Simulation summary

- Re$_{2}$C in P6$_{3}$/mmc: r²SCAN reflectivity for light of wavelength 450 nm 54 %, reflectivity for light of wavelength 550 nm 48 %, reflectivity for light of wavelength 633 nm 46 %, reflectivity for light of wavelength 650 nm 46 %
- Cu2CrSiSe4 in Pmn21: PBEsol+DMFT largest lasting magnetic moment of any d shell in the paramagnetic regime 4.365 μ_B, largest unscreened (instantaneous) d-shell local moment 4.444 μ_B
- Ti$_{2}$S$_{3}$ in C2/m: HSE minimum electron effective mass m*$_{e}$,min over all directions 0.38 m_0, electron effective mass along the heaviest direction 2.3 m_0, conduction-band density-of-states effective mass 0.46 m_0, effective density of states in the conduction band at 300 K 7.7e+18 cm⁻³, hole mass 1.9 m_0, smallest eigenvalue of the hole effective mass tensor 1.1 m_0
- cubic perovskite CsMgCl3 in Pm-3m: MS-PBEl theoretical lowest direct bandgap 4.951 eV; vs experimental value: CsMgCl3 (P63/mmc): band gap 8.5 eV
- ZnTiY$_{2}$As$_{2}$O$_{2}$ in P-4m2: r²SCAN shear elastic modulus 46.2 GPa, Young's modulus 118 GPa, Poisson's ratio ν 0.27, ρ$_{calc}$ 5.69 g/cc, K 84.7 GPa, universal elastic anisotropy index 0.66
- amorphous Si52B28Ge12Sr8 oxide: r2SCAN+rVV10 (remark: a learned potential made the glass) amorphous limit of thermal conductivity (Cahill–Pohl) at 300 K 0.90 W/mK, high-temperature k$_{min}$ from the Cahill model 0.99 W/mK, longitudinal sound velocity 4.83 km/s, S-wave velocity 2.84 km/s
- Zn2SnSiN4 in Pmn21, Pr on Zn's site, in equilibrium with the phases into which the crystal would decompose: r2SCAN with HSE06 band edges E$_{f}$(q = +1, E$_{F}$ = E$_{VBM}$) 0.85 eV, E$_{f}$(q = 0, E$_{F}$ = E$_{VBM}$) 3.37 eV
- Na$_{2}$CoV$_{2}$O$_{4}$F$_{6}$·2H$_{2}$O in P2$_{1}$/c: r2SCAN+U spontaneous magnetization 0.16 T
- LaRb$_{3}$Cl$_{6}$ in R-3: r²SCAN lowest optical-branch frequency at the BZ center (negative for an imaginary mode) 51.75 cm⁻¹
- Pt2AsO6 in P42/mnm: r²SCAN unscreened Drude plasma energy 2.67 eV, lowest of the three principal unscreened plasma energies 1.31 eV, solar absorptivity of the opaque material 66 %, T$_{vis}$ of a 10 nm film 66 %, width of the hyperbolic frequency range 0.42 eV, average imaginary part of the interband relative permittivity (800–2500 nm) 8.6
- Ca2CrTaO6 in C2/m: r2SCAN+U and HSE06 vibrational frequency with the highest IR intensity 578 cm⁻¹, highest infrared intensity among the vibrational modes 1844 km/mol, combined IR intensity of all vibrational modes 11986 km/mol, highest polar LO phonon frequency 807 cm⁻¹
- SrSbS$_{2}$F in P-1: r2SCAN+rVV10 K/G 1.77, v$_{l}$ 3.62 km/s, shear wave velocity 2.06 km/s, mean acoustic wave velocity 2.29 km/s, Debye temperature 241 K, κ$_{min}$ 0.54 W/mK
- Ru$_{3}$WTi$_{2}$Ta$_{2}$ in P4mm, 2/2 SL: HSE DOS within ~0.4 eV of E$_{F}$ 0.307 states/eV per atom, highest Γ-point phonon frequency of the simulation cell 364.4 cm⁻¹
- Al$_{5}$Ag$_{2}$Ta in I4/mmm: AM05 (remark: doubtful: it includes the strain energy of another functional's geometry) formation energy from the elements -0.14 eV per atom
- Ca2RhSn8 in P4/mmm: r²SCAN theoretical E$_{g}$ (with SOC) 0.00 eV
- WCrLa$_{3}$O$_{6}$S$_{3}$ in P6$_{3}$/m: HSE optical permittivity ε$_{opt}$ 5.74, refractive index n 2.40, birefringence 0.188, reflectivity below the band gap 0.169, clamped-ion polarisability 31.4 Å³ per formula unit
- Pu$_{3}$NaK$_{4}$O$_{12}$ in C2/m: r2SCAN+U energy above the convex hull 0.0 meV/atom, ρ$_{calc}$ 5.90 g/cc
- anti-K2NiF4-type K$_{4}$OBr$_{2}$: r2SCAN+rVV10 theoretical smallest direct band-gap energy E$_{g}$,dir 1.31 eV
- NiYSb in F-43m, free holes: r2SCAN + spin-orbit coupling (remark: The undoped crystal's own electrons and holes change the coefficient by 10 μV/K or more up to 10¹⁹ per cm³ at 600 K and up to 10²⁰ at 900 K, and the second set's often at heavier doping and lower temperature too. Those values hang on the gap, and on giving electrons and holes the same relaxation time. HSE06 gives these bands a gap of 0.39 eV) Seebeck coefficient S at T = 300 K and doping concentration 1e+18 cm⁻³ 447 μV/K, Seebeck coefficient S at T = 300 K and doping concentration 1e+19 cm⁻³ 257 μV/K, Seebeck coefficient S at T = 300 K and doping concentration 1e+20 cm⁻³ 108 μV/K, Seebeck coefficient S at T = 300 K and doping concentration 1e+21 cm⁻³ 33 μV/K
- Ga$_{4}$Ni$_{5}$Mg in P4/mmm: r²SCAN mean atomic volume 12.3 A^3/atom
- HgAg$_{2}$SiO$_{4}$ in Fmm2: r2SCAN+rVV10 mean atomic volume 14.1 A^3/atom
- Zn$_{7}$Se$_{3}$Te$_{4}$ in R3m: HSE CBM effective mass 0.14 m_0
- CdMg$_{2}$TeSe$_{2}$ in Cmc2$_{1}$: r²SCAN phononic thermal conductivity κ$_{ph}$ parallel to the crystallographic a axis at 300 K from the BTE at the r2SCAN level 4.23 W/mK, b-axis κ$_{l}$ at T = 300 K obtained by solving the BTE with the r²SCAN functional 4.71 W/mK, lattice thermal conductivity along the c axis at 300 K (BTE, r2SCAN) 5.58 W/mK, thermal-conductivity-weighted median phonon mean free path at 300 K from r2SCAN BTE calculations 101.5 nm, isotropic average of the lattice thermal conductivity tensor at 300 K without isotopic disorder (phonon Boltzmann equation, r2SCAN meta-GGA) 4.97 W/mK, τ$_{4ph}$⁻¹/τ$_{tot}$⁻¹ for heat-carrying modes (r2SCAN-BTE, T = 300 K) 15.0 %
- alpha-Sn, point defect $\mathrm{Co_{Sn}}$, 1 in every 32 substituted: r2SCAN+rVV10 (remark: doubtful) DOS within ~0.4 eV of E$_{F}$ 0.206 states/eV per atom, spin polarisation near the Fermi level 27.93 %, total spin magnetic moment of the cell 2.089 μ_B
- Sn$_{4}$TeS$_{3}$ in Pm: r2SCAN and r2SCAN+rVV10 largest component of the Pockels tensor 11.7 pm/V, maximum electro-optic figure of merit n³r 637 pm/V, maximum electro-optic figure of merit n³r/ε (ε along the field) 18.7 pm/V
- Al$_{2}$TeSe in R3m, gap: G0W0, wavelength: 589, thickness: 500: r2SCAN with spin-orbit coupling, by independent particles and with the shift to G0W0's gap, at long wavelengths long-wavelength refractive index (IPA + SOC) 2.54, static birefringence Δn (IPA, with SOC) 0.136
- Ca$_{2}$Fr$_{3}$I$_{2}$Cl$_{5}$ in I4/mmm: r2SCAN+rVV10 n(I 5p) per atom summed over filled states 5.7, mean energy of the filled iodine 5p states measured from the valence band edge -0.41 eV, n(Cl 3p) per atom summed over filled states 5.8, mean energy of the filled chlorine 3p states measured from the valence band edge -2.04 eV
- CdMg$_{3}$S$_{4}$ in P-43m: GW (G0W0@HSE06) theoretical band gap E$_{g}$ 4.61 eV
- Al$_{5}$Mn$_{2}$Ti in I4/mmm: r²SCAN PDOS(E$_{F}$) of titanium 3d orbitals per eV per atom of Ti 0.48, PDOS(E$_{F}$) of manganese 3d orbitals per eV per atom of Mn 0.54, PDOS(E$_{F}$) of aluminum 3p orbitals per eV per atom of Al 0.088
- MgLi$_{2}$Si in P-43m, point defect $\mathrm{Li_{Mg}}$, Wyckoff 3c, x = 0, y = 0.5, z = 0.5, in the chemical potential limit that most favors the defect: r2SCAN with HSE06 band edges E$_{f}$(q = 0, E$_{F}$ = E$_{VBM}$) 0.16 eV, E$_{f}$(q = -1, E$_{F}$ = E$_{VBM}$) 0.17 eV
- GaInO$_{3}$ in R-3: HSE theoretical band gap E$_{g}$ 3.46 eV; vs experimental value: GaInO3 (β-Ga2O3 type, C2/m): band gap 3.3 eV (approximate)
- InPdPtSc in F-43m: DFT-LDA mean atomic volume 16.7 A^3/atom